Simulation summary

formula & symmetry & system & method & remark & result & expt. \\
\hline
MgSeO4 & Pnma & Li on Mg's site, in equilibrium with the phases into which the crystal would decompose & r²SCAN with HSE06 band edges & - & defect formation energy E^f for a mid-gap Fermi level 0.55 eV & - \\
Al2BaO4 & Ama2, orthorhombic & - & r²SCAN & - & average volume per atom 15 A^3/atom & Al2BaO4 (P6322): volume 14.88 Å³/atom (diffraction) \\
AlP (111)A/La2SiO5 (100) & - & - & r²SCAN+rVV10 & - & work of separation 1.47 J/m2; d_min (film–substrate) 1.83 Å; potential step due to the interface dipole 2.38 eV & - \\
NaTlCo2Cl6 & C2/c & - & r²SCAN+U+rVV10 & - & EFG Vzz (Co) -1.80 ×10²¹ V/m²; EFG asymmetry (Co) 0.48; absolute value of the nuclear quadrupole coupling constant of cobalt 18.3 MHz; highest zero-field quadrupole resonance frequency of the Co nuclei 3.83 MHz & - \\
Al4Pd4La3 & Immm, orthorhombic & - & r²SCAN & - & Re εr at 633 nm wavelength -2.8; optical dielectric constant (imaginary part, 633 nm) 17 & - \\
Bi8AuNi3 & R-3, rhombohedral & - & r²SCAN & - & energy width ΔE of the hyperbolic window 0.00 eV; average interband dielectric loss factor ε″ over the 800–2500 nm band 66 & - \\
Ti4MnSe8 & C2/m, monoclinic & - & r²SCAN & - & magnetization M 0.2 μ_B/atom & - \\
PbO/ZrS2 bilayer & - & - & r²SCAN+rVV10 with HSE06 band edges & unreliable, as it has next to no gap & CBO (PbO relative to ZrS2) 2.73 eV & - \\
Pt3RuY2Si4 & P-4m2, tetragonal & - & r²SCAN & - & free-carrier plasma energy without interband screening 3.99 eV; smallest principal Drude plasma energy ħω_p 2.14 eV; position of the lowest plasmon resonance 18.74 eV; percentage of solar radiation absorbed by an opaque slab 47 %; visible light transmittance of a 10 nm film 29 %; energy width ΔE of the hyperbolic window 0.00 eV & - \\
GaFe6Mn & P-6m2, hexagonal & (10-10) slab, terminated by FeGa over 2 Fe & r²SCAN & - & E_vac − EF 4.7 eV & - \\
Ag2HgGeTe3S & Cm & - & r²SCAN and r²SCAN+rVV10 & - & static dielectric constant κ 16 & - \\
V3Pt/3C-SiC (100) contact & - & - & r²SCAN & - & interfacial energy 2.08 J/m2 & - \\